{"compound": "CdSe", "space_group": "#225", "method": "AM05", "remark": "doubtful", "density of states within about 0.2 eV of the Fermi level [states/eV per atom]": 0.192}
{"compound": "MAX-phase Ti₂CGe", "method": "DFT-r2SCAN", "remark": "doubtful", "density of states within about 0.2 eV of the Fermi level [states/eV per atom]": 0.390}
{"compound": "A15 Zr₃Au", "method": "MS2", "density of states within about 0.2 eV of the Fermi level [states/eV per atom]": 1.018}
{"compound": "3C-Ag", "method": "DFT-r2SCAN", "density of states within about 0.2 eV of the Fermi level [states/eV per atom]": 0.258, "mean Fermi velocity [10⁵ m/s]": 14.71}
{"compound": "ScAuSn", "space_group": "P63/mmc", "method": "DFT-r2SCAN", "density of states within about 0.2 eV of the Fermi level [states/eV per atom]": 0.774}
{"compound": "fluorite-type CoSi₂", "system": "-1% uniaxial strain along [001]", "method": "optB88-vdW", "density of states within about 0.2 eV of the Fermi level [states/eV per atom]": 0.354, "mean Fermi velocity [10⁵ m/s]": 7.287, "energy relative to the unstrained cell [meV/atom]": 0.464, "uniaxial stress, positive in tension [GPa]": -1.185}
{"compound": "NbMoSiC", "space_group": "#187", "system": "on the lattice of NbMoAlC", "method": "DFT-PBEsol", "density of states within about 0.2 eV of the Fermi level [states/eV per atom]": 0.733}
{"compound": "hexagonal MgB₂", "system": "+1.6% uniaxial strain along [0001]", "method": "DFT-PBEsol", "density of states within about 0.2 eV of the Fermi level [states/eV per atom]": 0.234, "mean Fermi velocity [10⁵ m/s]": 8.394, "Drude plasma energy (mean over directions) [eV]": 7.064, "Drude plasma energy (in the basal plane) [eV]": 7.300, "Drude plasma energy (along c) [eV]": 6.566, "resistivity times mean free path, ρλ (mean over directions) [10⁻¹⁶ Ω m²]": 9.032, "lab value": "MgB2 (P6/mmm): plasma energy = 6.3 eV (roughly, along c, from the spectral weight below 1.7 eV, at room temperature, by ellipsometry and reflectivity, on a single crystal); unstrained MgB2 (P6/mmm): plasma energy = 6.3 eV (in the basal plane, 295 K, ellipsometry and reflectivity)"}
{"compound": "fcc Ir", "system": "at 8 GPa", "method": "DFT-PBEsol", "density of states within about 0.2 eV of the Fermi level [states/eV per atom]": 0.887, "mean Fermi velocity [10⁵ m/s]": 8.061, "shear modulus (Hill average) [GPa]": 260.8, "Young's modulus (Hill average) [GPa]": 650.8, "elastic constant C11 [GPa]": 703.4, "elastic constant C12 [GPa]": 292.9, "lab value": "Ir (Fm-3m) at ambient pressure: Young's modulus = 517 GPa (polycrystal, annealed), C12 = 242 GPa (single crystal, 300 K); Ir (fcc, Fm-3m) at ambient pressure: shear modulus = 210 GPa (293 K), C11 = 600 GPa (298 K, adiabatic)"}
{"compound": "γ-TiAl", "system": "+2% uniaxial strain along [110], other dimensions held", "method": "DFT (LDA)", "density of states within about 0.2 eV of the Fermi level [states/eV per atom]": 0.900, "mean Fermi velocity [10⁵ m/s]": 3.736, "Drude plasma energy (mean over directions) [eV]": 4.923, "resistivity times mean free path, ρλ (mean over directions) [10⁻¹⁶ Ω m²]": 8.588, "energy relative to the unstrained cell [meV/atom]": 3.617, "uniaxial stress, positive in tension [GPa]": 3.636}
{"compound": "Hf2NbCN2", "space_group": "P3m1", "method": "DFT (LDA)", "density of states within about 0.2 eV of the Fermi level [states/eV per atom]": 0.292}
{"compound": "VRuSi", "space_group": "F-43m", "method": "rev-vdW-DF2", "density of states within about 0.2 eV of the Fermi level [states/eV per atom]": 1.551, "mean Fermi velocity [10⁵ m/s]": 2.310}
{"compound": "NiCu2Al", "space_group": "P2/m", "method": "DFT-PBEsol", "density of states within about 0.2 eV of the Fermi level [states/eV per atom]": 0.443, "mean Fermi velocity [10⁵ m/s]": 5.489, "shear modulus (Hill average) [GPa]": 48.85, "Young's modulus (Hill average) [GPa]": 133.3, "Poisson's ratio (Hill average)": 0.365, "longitudinal speed of sound in a polycrystal [km/s]": 5.505}
{"compound": "ZrWTi2Si4", "space_group": "I-4m2", "method": "DFT-r2SCAN", "density of states within about 0.2 eV of the Fermi level [states/eV per atom]": 0.524}
{"compound": "TaNbN₂", "space_group": "#187", "method": "DFT-PBEsol", "remark": "doubtful", "density of states within about 0.2 eV of the Fermi level [states/eV per atom]": 0.074}
{"compound": "OsS₂", "space_group": "#136", "method": "DFT-PBEsol", "density of states within about 0.2 eV of the Fermi level [states/eV per atom]": 0.273}
{"compound": "Bi-II", "method": "DFT-PBEsol", "remark": "doubtful", "density of states within about 0.2 eV of the Fermi level [states/eV per atom]": 0.587, "mean Fermi velocity [10⁵ m/s]": 12.55}
{"compound": "TiTaN₂", "space_group": "#187", "method": "DFT-r2SCAN", "density of states within about 0.2 eV of the Fermi level [states/eV per atom]": 0.438, "mean Fermi velocity [10⁵ m/s]": 3.824, "shear modulus (Hill average) [GPa]": 178.4, "Young's modulus (Hill average) [GPa]": 451.3, "elastic constant C11 [GPa]": 619.2, "elastic constant C12 [GPa]": 188.1}
{"compound": "TiSe₂", "system": "two-dimensional (2D) nanosheet, two layers, parallel, Se over a deeper Se", "method": "PBE+D3(BJ)", "density of states within about 0.2 eV of the Fermi level [states/eV per atom]": 0.288, "binding energy of the two layers [J/m²]": 0.541}
{"compound": "CoAgAl₃", "space_group": "#156", "system": "on the lattice of CoCuAl3", "method": "DFT-r2SCAN", "density of states within about 0.2 eV of the Fermi level [states/eV per atom]": 0.227, "Drude plasma energy (mean over directions) [eV]": 4.885, "Drude plasma energy (in the basal plane) [eV]": 5.307, "Drude plasma energy (along c) [eV]": 3.906, "resistivity times mean free path, ρλ (mean over directions) [10⁻¹⁶ Ω m²]": 15.61, "resistivity times mean free path, ρλ (in the basal plane) [10⁻¹⁶ Ω m²]": 13.13}
{"compound": "Ba₂N", "space_group": "#166", "method": "DFT-r2SCAN", "density of states within about 0.2 eV of the Fermi level [states/eV per atom]": 0.566, "mean Fermi velocity [10⁵ m/s]": 2.991, "Drude plasma energy (mean over directions) [eV]": 2.205, "Drude plasma energy (in the basal plane) [eV]": 2.624, "Drude plasma energy (along c) [eV]": 0.901, "resistivity times mean free path, ρλ (mean over directions) [10⁻¹⁶ Ω m²]": 33.15}
{"compound": "Ta₂NbN₃", "space_group": "#174", "method": "DFT-PBE", "density of states within about 0.2 eV of the Fermi level [states/eV per atom]": 0.102}
{"compound": "L10 AuCu", "space_group": "#123", "system": "+0.5% biaxial strain in the (001) plane", "method": "DFT-PBEsol", "density of states within about 0.2 eV of the Fermi level [states/eV per atom]": 0.311, "mean Fermi velocity [10⁵ m/s]": 10.93, "Drude plasma energy (mean over directions) [eV]": 8.469, "Drude plasma energy (in the basal plane) [eV]": 8.511, "Drude plasma energy (along c) [eV]": 8.384, "resistivity times mean free path, ρλ (mean over directions) [10⁻¹⁶ Ω m²]": 7.920}
{"compound": "MnFe", "space_group": "#123", "system": "-3% biaxial strain in the (100) plane", "method": "DFT-PBEsol", "remark": "doubtful", "density of states within about 0.2 eV of the Fermi level [states/eV per atom]": 1.449, "mean Fermi velocity [10⁵ m/s]": 3.342, "energy relative to the unstrained cell [meV/atom]": 41.27, "mean in-plane stress, positive in tension [GPa]": -22.76}
{"compound": "CaAl₂Si₂", "space_group": "#164", "method": "DFT-PBEsol", "density of states within about 0.2 eV of the Fermi level [states/eV per atom]": 0.147, "Drude plasma energy (mean over directions) [eV]": 2.397, "Drude plasma energy (along c) [eV]": 1.867, "resistivity times mean free path, ρλ (mean over directions) [10⁻¹⁶ Ω m²]": 48.92, "resistivity times mean free path, ρλ (in the basal plane) [10⁻¹⁶ Ω m²]": 43.22, "resistivity times mean free path, ρλ (along c) [10⁻¹⁶ Ω m²]": 66.47}
{"compound": "Ti₂CS", "space_group": "#194", "method": "DFT (LDA)", "density of states within about 0.2 eV of the Fermi level [states/eV per atom]": 0.241}
{"compound": "NiSe", "space_group": "#194", "system": "on the lattice of NiS", "method": "TPSS", "density of states within about 0.2 eV of the Fermi level [states/eV per atom]": 0.540, "mean Fermi velocity [10⁵ m/s]": 4.471, "largest spin moment on one atom [μB]": 0.000}
{"compound": "RuRh", "space_group": "#166", "method": "DFT-r2SCAN", "density of states within about 0.2 eV of the Fermi level [states/eV per atom]": 0.976, "mean Fermi velocity [10⁵ m/s]": 6.387, "Drude plasma energy (mean over directions) [eV]": 9.444, "Drude plasma energy (in the basal plane) [eV]": 9.713, "Drude plasma energy (along c) [eV]": 8.881, "resistivity times mean free path, ρλ (mean over directions) [10⁻¹⁶ Ω m²]": 4.106}
{"compound": "AlWMoNi", "space_group": "F-43m", "method": "DFT-PBEsol", "density of states within about 0.2 eV of the Fermi level [states/eV per atom]": 0.833, "mean Fermi velocity [10⁵ m/s]": 3.081, "shear modulus (Hill average) [GPa]": 68.04, "Young's modulus (Hill average) [GPa]": 185.5, "elastic constant C11 [GPa]": 277.7, "elastic constant C12 [GPa]": 200.7}
{"compound": "ScGe", "space_group": "#63", "method": "DFT-r2SCAN", "density of states within about 0.2 eV of the Fermi level [states/eV per atom]": 0.468, "Drude plasma energy (mean over directions) [eV]": 3.983, "resistivity times mean free path, ρλ (mean over directions) [10⁻¹⁶ Ω m²]": 15.86}
{"compound": "WRhCo₂", "space_group": "#123", "method": "DFT-r2SCAN", "density of states within about 0.2 eV of the Fermi level [states/eV per atom]": 0.450, "mean Fermi velocity [10⁵ m/s]": 3.391, "spin polarisation near the Fermi level [%]": -4.62, "largest spin moment on one atom [μB]": 0.729}
{"compound": "L12 Ag₃In", "system": "at 7.5 GPa", "method": "DFT (LDA)", "remark": "doubtful", "density of states within about 0.2 eV of the Fermi level [states/eV per atom]": 0.267}